When YOF (R-3m) is measured, the volume is 13.10 Å³/atom (diffraction).
Task: estimate the PBEsol result for rhombohedral YOF [#166].
Answer: volume 12.9 Å³/atom